DFT results

| Crystal | Symmetry | Case | Functional | Remark | Result | lab value |
|---|---|---|---|---|---|---|
| HfSiC2 | P3m1 | +1% strain applied along the [1-100] axis | PET-OMat-S (machine-learned potential) | - | volume 13.4 Å³ per atom | - |
| PtNiCu2 | R-3m | - | DFT-PBE | doubtful: it includes the strain energy of another functional's geometry | formation energy 0.00 eV per atom | - |
| ordered W0.5Mo0.5SSe | Pm | S-site P (site 2 of 4), dopant: P, 12.5% | GFN1-xTB (tight binding) | doubtful: it relaxed to a cell whose proportions differ from the given one's by over 8% | calculated widest gap near the Fermi level 0.606 eV; calculated gap between filled and empty levels 0.000 eV | W0.5Mo0.5SSe (alloy, P63/mmc): optical gap 1.74 eV (nanostructure, UV-Vis absorbance) |
| PtCuGa | F-43m | - | PET-OMat-S (machine-learned potential) | - | lowest optical phonon at the zone centre (negative if imaginary) 109.2 cm⁻¹ | - |
| Be-doped GaSb (10^18.83 cm⁻³) grown at 400 °C with an anion share of 0.7 | - | - | VASP (PBEsol with hybrid band edges) | - | log10 of the holes per cm³ 18.83; acceptor level 0.0101 eV; log10 of the compensating charge per cm³ 13.11; supersaturation -0.176 eV | - |
| K2PdS2 | Immm | - | r2SCAN, of the electrons alone, at long wavelengths | - | birefringence 0.928; refractive index 2.283 | - |
| NaCl-type yttrium monoselenide | - | - | DFT-PBEsol | - | density 6.051 g/cm³; mean distance to the nearest neighbour 2.845 Å; lattice constant a 5.691 Å; mean distance from the Se site to its 6 nearest neighbours 2.845 Å | a = 5.701 Å (powder X-ray diffraction) |
| hexagonal close-packed rhenium | - | - | DFT (r2SCAN) | - | magnetic moment 0.00 μB per atom | - |
| Mo2BTeSe4 | P3m1 | - | r2SCAN+D4 | - | magnetic moment 0.00 μB per atom | - |
| Sr2PbLaI3 | P4/mmm | - | r2SCAN+rVV10 | - | calculated band gap 0.00 eV | - |
| AlRuO4 | P2_1/c | - | r2SCAN+rVV10 | - | density 5.46 g/cm³; energy above competing phases 7 meV/atom; cohesive energy 5.67 eV/atom | - |
| Mn3As2 | Pn-3m | - | r2SCAN+rVV10 | - | formation energy -0.31 eV per atom | - |
| TiBeH | P4/nmm | - | DFT (r2SCAN) | - | density 3.49 g/cm³; energy above competing phases 157 meV/atom; cohesive energy 3.85 eV/atom; states at Fermi level 0.49 per eV per atom | - |
| Cs2ThAs2 | Ibam | - | hybrid DFT (HSE06) | - | calculated band gap 1.69 eV | - |
| K2LiPb6 | P-3m1 | - | DFT (r2SCAN) | - | formation energy -0.25 eV per atom | - |
| ordered K0.75Li0.25Br | Pm-3m | - | DFT-PBEsol | - | density 2.881 g/cm³; mean distance to the nearest neighbour 3.174 Å; lattice constant a 6.348 Å; mean distance from Li to its 6 nearest neighbours 3.174 Å; mean distance from K to its 6 nearest neighbours 3.174 Å | - |